Computed values

* Bi2Mo3O12 [P21/c]: DFT (r2SCAN) (remark: without LO-TO splitting) ω_max(Γ) 983 cm^-1
* ZrSnSe2S2 [P-4], biaxially strained by +0.8% in the (110) plane: vdW-DF-C09 calculated minimum direct band gap 0.702 eV
* Sc11Sb3O24 [P1]: r²SCAN shifted to the HSE06 gap energy at which direct absorption first reaches 1 per micrometre 4.80 eV, calculated excess of the optical onset over the energy gap 0.08 eV, energy at which direct absorption first reaches 10 per micrometre 6.07 eV, α at 589 nm (direct transitions only) 0.00 per μm, η_max of an ideal 0.5 μm thick solar cell (direct transitions only) 0.0 %
* BaScHS2 [P4/mmm]: r²SCAN+SOC bandgap (r2SCAN, SOC included) 1.70 eV
* manganese metal [R-3m], biaxially strained by +1% in the (0001) plane: DFT (LDA) average volume per atom 10 Å³ per atom [expt.: unstrained Mn (I-43m): volume 12.20 Å³/atom (diffraction)]
* EuNi5As3 [Cmcm]: DFT (r2SCAN) europium electric field gradient (Vzz) 1.47 ×10²¹ V/m², electric field gradient asymmetry η at the europium nucleus 0.66, size of the Eu NMR quadrupolar coupling CQ 32.1 MHz, maximum europium nuclear quadrupole resonance (NQR) frequency 8.97 MHz
* lithium metagermanate [Cmc21], missing lithium atom (VLi): r²SCAN with HSE06 band edges (remark: further charges may be stable) ε(0/-1) − Ev 2.16 eV, Ec − ε(0/-1) 3.51 eV
* CrIrPt2 [P4/mmm]: r²SCAN+SOC orbital contribution to the Cr magnetic moment with spins oriented along the c axis 0.123 μB, orbital contribution to the Pt magnetic moment with spins oriented along the c axis 0.047 μB, Cr orbital magnetic moment (spin quantization axis along a) 0.087 μB, Pt orbital magnetic moment (spin quantization axis along a) 0.049 μB
* zircon-type hafnium orthosilicate [I41/amd], diffusion of interstitial bromine, 1- charge state: hybrid DFT (HSE06) (remark: In r2SCAN a form with the displaced host atom further from the guest, or the host further rearranged, lies up to 1.1 eV below the lowest compact form) Em along [0 0 1] 0.19 eV
* La2SnSb [Cmcm]: r²SCAN+rVV10 44 component of the elastic stiffness tensor in Voigt notation 16.5 GPa, 55 component of the elastic stiffness tensor in Voigt notation 66.4 GPa, 66 component of the elastic stiffness tensor in Voigt notation 23.0 GPa
* AuSn2 [R-3m]: rVV10 calculated band gap Eg 0.0 eV [expt.: AuSn2 (Pbca): band gap 0 eV (a metal, no gap)]
* barium tetragermanate [P321], evaluated at temperature T = 600 K: DFT (r2SCAN) median free path of the heat carriers 9.8 nm, κ-weighted median phonon speed 2.3 km/s, κ-weighted median phonon relaxation time 4.0 ps
* V3Ni4P4 [Pm]: DFT (r2SCAN) μ0M 0.26 T, spin polarisation P(EF) 48 %
* Ba6SnNb4O18 [R-3m], nitrogen-for-oxygen substitution (NO), site multiplicity 18, Wyckoff letter h, frac. coords 0.16 0.84 0.69: hybrid DFT (HSE06) Ec − ε(+3/+2) 4.55 eV, ε(+2/0) − Ev 1.59 eV, Ec − ε(+2/0) 3.18 eV, ε(0/-1) − Ev 1.61 eV, Ec − ε(0/-1) 3.16 eV
* ScFeB4 [Pbam], (010) surface, ending in B over B and Sc: DFT (r2SCAN) surface energy per unit area 3.4 J/m2
* Mg2Pd3In3 [R-3m]: r²SCAN, from the Fermi surface directionally averaged Drude plasma energy 6.23 eV
* cadmium(II) selenide [R3m]: r²SCAN+SOC (remark: The undoped crystal's own electrons and holes change the coefficient by 10 μV/K or more up to 10¹⁸ per cm³ at 900 K, and the second set's often at heavier doping and lower temperature too. Those values hang on the gap, and on giving electrons and holes the same relaxation time. r2SCAN usually makes a gap too narrow. HSE06 gives these bands a gap of 1.44 eV) intrinsic conductivity per unit relaxation time (σ/τ) at T = 600 K 0.00024 ×10¹⁸ per Ω m s, intrinsic conductivity per unit relaxation time (σ/τ) at T = 900 K 0.011 ×10¹⁸ per Ω m s
* Ag4Ga2Al [P-1]: DFT (r2SCAN) interband imaginary permittivity ε″ at 3 eV 9.0, interband imaginary permittivity ε″ at 5 eV 3.7
* NaPO3NH3 [P63]: DFT (r2SCAN) (remark: signs depend on the cell's orientation) electronic contribution to the electro-optic coefficient r51 0.29 pm/V, electronic contribution to the electro-optic coefficient r13 0.27 pm/V, electronic contribution to the electro-optic coefficient r33 0.49 pm/V, electronic contribution to the electro-optic coefficient r41 0.00 pm/V
* K2NaVI6 [R-3]: r²SCAN+U+rVV10 iodine electric field gradient (Vzz) 31.2 ×10²¹ V/m², electric field gradient asymmetry η at the iodine nucleus 0.18, size of the I NMR quadrupolar coupling CQ 519 MHz, maximum iodine nuclear quadrupole resonance (NQR) frequency 155 MHz
* 3R-MoTe2 [R3m]: HSE06+SOC Seebeck coefficient α at 600 K without doping -293 uV/K, Seebeck coefficient α at 900 K without doping -194 uV/K
* D03 Fe3Si(110) covered by tetragonal CrO2(110): r²SCAN+rVV10 ideal work of separation 3.27 J/m2, shortest interfacial contact distance 1.71 angstrom, work function of CrO2 minus that of Fe3Si 1.23 eV
* Ag2Sn3Se4 [C2/m]: r²SCAN+rVV10 silver electric field gradient (Vzz) 2.58 ×10²¹ V/m², electric field gradient asymmetry η at the silver nucleus 0.46
* NbCoGe [Pnma], constrained to the MnCoGe lattice: DFT (PBEsol) N(E) within ~0.4 eV of EF 0.641 states/eV per atom